Simulation summary

r2SCAN meta-GGA run on Ra3GaO5 (I4/mcm) finished: total spin moment (SOC included) = 0.95 μB per formula unit
r2SCAN+rVV10 with HSE06 band edges run on Y₂GeO₅(10-1) on an Ag₃PS₄(100) substrate finished: valence band discontinuity ΔEv (positive if higher in Y₂GeO₅) = -2.15 eV, conduction band discontinuity ΔEc (positive if higher in Y₂GeO₅) = 1.42 eV
spline MEAM (force field) run on open-framework Si (Si24) (#63) finished: V/N = 21.0 Å^3/atom; vs measured: Si (Fd-3m): volume 20.02 Å³/atom (300 K, diffraction)
r2SCAN+rVV10 with HSE06 band edges run on TiAl(110) on CsAgO(110) (remark: this method failed a lab check: a barrier's change between two metals on one substrate) finished: n-type barrier height = 0.547 eV, p-type barrier height = 2.19 eV